Calculated properties

compound, symmetry, system, method, remark, result, experiment
hexagonal ScB2(0001) on top of rhombohedral GeSb2Te4(0001), -, -, r²SCAN+rVV10, this method failed a lab check: work of separation, work of separation (WoS) 1.85 J/m², -
La12Fe6Sb, Im-3, -, r2SCAN, -, V/N 29 Å³ per atom, -
Ta6Fe5Ru, Cmmm, -, r²SCAN+SOC, -, μ₀M_spin 0.38 T, -
Co7Ir3, C2/m, -, r²SCAN+SOC, -, magneto-crystalline anisotropy energy density K_MCA 11.4 MJ/m³; magnetocrystalline anisotropy (MCA) 1.2 meV per magnetic atom; anisotropy field B_a 18 T; magnetic hardness parameter 2.42; upper limit of the energy product 490 kJ/m³; μ₀M_spin 1.57 T, -
Sb contact on InGaAs2(001), -, -, r2SCAN, -, interfacial energy γ 0.46 J/m², -
V4MoMn5, P4/mmm, -, r2SCAN, "may be wrong, to judge by measurements", Curie temperature 2380 K; T_MF 3630 K; Weiss constant θ -6500 K; bandwidth of the spin-wave dispersion 929 meV, -
Ca2Mn3CuGe4(001), P-4m2, "Ge-terminated, with 2 Mn beneath and, on the other side, Ca-terminated, with Ge and MnCu beneath", r2SCAN, -, mean specific surface energy 1.25 J/m²; average tensile surface stress (τ_11 + τ_22)/2 0.0 N/m, -
4H SiC(10-10) on I-42d AgGaSe2(103), -, -, r²SCAN+rVV10, -, work of separation (WoS) 1.91 J/m²; minimum distance across the interface d_min 1.98 Å; interfacial dipole -0.553 eV, -
MgNbPt2, P4/mmm, -, HSE06, -, density of states within about 0.2 eV of the Fermi energy 0.268 states/eV per atom; average Fermi velocity 7.959 10⁵ m/s, -
A15 V3Co, -, -1% uniaxial deformation along [001], TASK, -, density of states within about 0.2 eV of the Fermi energy 0.593 states/eV per atom, -
La3CoBi, I4/mcm, -, r²SCAN+rVV10, -, "absorption cross section per particle volume (C_abs/V) for a small sphere immersed in water, 400 to 700 nm 12 μm²/μm³; absorption cross section per particle volume (C_abs/V) for a small sphere immersed in water, 700 to 1350 nm 6.8 μm²/μm³", -
TiTa2Nb5, I4/mmm, -, r2SCAN, -, volumetric mass density 10.15 g/cm3; ⟨d_NN⟩ 2.853 Å; cell parameter a 6.588 Å; cell parameter along the c axis 6.591 Å; mean distance d_avg of the 8 nearest atoms from the Nb site 2.853 Å, -
BaZrO3, I4/mcm, -, CAM-B3LYP, doubtful, calculated largest gap near E_F 7.905 eV; calculated occupied-unoccupied gap 7.905 eV, "BaZrO3 (Pm-3m): band gap 5.1 eV (powder, UV-vis diffuse reflectance)"
Rh2IrZn9, P-1, -, r2SCAN, -, hyperbolic spectral bandwidth Δ(ħω) 0.00 eV; mean imaginary dielectric constant ε₂ due to interband transitions at wavelengths of 800 to 2500 nm 39, -
HfGe2O6, C2/c, H(i) center, r²SCAN with HSE06 band edges, -, (+/−) CTL above the VBM 4.17 eV; (+/−) CTL below the CBM 1.79 eV, -
Y3Au2Si4, C2/m, -, r2SCAN, -, Y-4d N(E_F) per eV per Y atom 0.74; Au-5d N(E_F) per eV per Au atom 0.068; Si-3p N(E_F) per eV per Si atom 0.13, -
CaMn2P2, P-3m1, for T = 600 K, r2SCAN, -, κ_L 4.8 W/(m·K); k_L (no isotope scattering) 4.9 W/(m·K); lattice thermal conductivity including grain-boundary scattering (100 nm grains) 3.5 W/(m·K); phonon thermal diffusivity D_ph 2.3 mm²/s; volumetric specific heat at constant volume 2.08 MJ/(m³ K); specific-heat-weighted anharmonic phonon linewidth in percent of frequency 2.9, -
Zn3P2O8, P-1, -0.75% uniaxial deformation along [010], HSE06, -, cell parameter a 4.964 Å; lattice constant b 5.143 Å; cell parameter along the c axis 6.578 Å; volumetric mass density 4.325 g/cm3; ⟨d_NN⟩ 1.632 Å; smallest first-neighbour distance of phosphorus 1.519 Å, unstrained Zn3P2O8 (monoclinic): density 4 g/cm³ (288 K)
MgTe, F-43m, +0.5% biaxial strain in the (110) plane, PET-MAD-S 1.6 (machine-learned potential), -, strain energy 0.340 meV atom⁻¹; avg. in-plane stress (+ = tension) 0.303 GPa, -
Cu2ZnGa2S5, Cm, (010)-plane biaxial strain: +2.4%, SevenNet-l3i5 (machine-learned potential), -, strain energy 8.596 meV atom⁻¹; avg. in-plane stress (+ = tension) 2.912 GPa, -
MgCoNi, Amm2, -, r2SCAN, -, formation energy per atom -0.1 eV per atom, -
RbNiNpS3, P21/m, -, r²SCAN+rVV10, -, maximum local spin magnetic moment μ_spin within a sphere 3.15 Bohr magnetons, -
Zr2NbIn, P4/mmm, "(110) surface, 12.4 Å film", rMS-RPBEl, -, E_vac − E_F 4.1 eV, -
LaMgAu2Ga2, P-3m1, -, r2SCAN, -, DOS at E_F with SOC 0.46 per eV per atom, -
Zr4GaSnC2, P-6m2, -, r²SCAN+SOC, -, density of states within about 0.4 eV of the Fermi energy 0.304 states/eV per atom, -
CoNi, P-6m2, -, r2SCAN, -, shortest Co–Co bond length 2.46 Å; shortest Ni–Ni bond length 2.46 Å, -
BeAl2SiN4, I-42m, -, PBEsol, -, lowest optical phonon frequency at Γ (imaginary shown as negative) 367.6 cm-1; mean clamped-ion dielectric constant 4.629; polarization-averaged long-wavelength refractive index 2.151; Δn (n_e − n_o) 0.001, -
Al2MoO6, P42/mnm, -, r2SCAN, -, frequency of the strongest Raman-active phonon 853 cm-1; Raman peak area percent (strongest line) 41; scattering efficiency of the strongest Raman line 1200 ×10⁻⁹ per cm per sr; Raman scattering efficiency dS/dΩ summed over all modes 3000 ×10⁻⁹ per cm per sr; average electronic dielectric constant 5.24, -
ZnTi4N3, P63/mmc, -, r2SCAN, -, V/N 11 Å³ per atom, -
Lu(SeO3)F, P21/m, -, r2SCAN, -, m_e*[010] 1.3 m_e; effective electron mass at 26° to the [101] direction 1.3 m_e; effective electron mass at 3° to the [10−1] direction 3.9 m_e, -
Zr4GeSi(101), P4/mcc, "terminated by 2 Zr, with GeSi beneath", r2SCAN, -, surface energy 2.0 J/m², -
NbPd2Al, P63/mmc, -, TPSS, doubtful: it includes the strain energy of another functional's geometry, formation energy per atom -0.4 eV per atom, -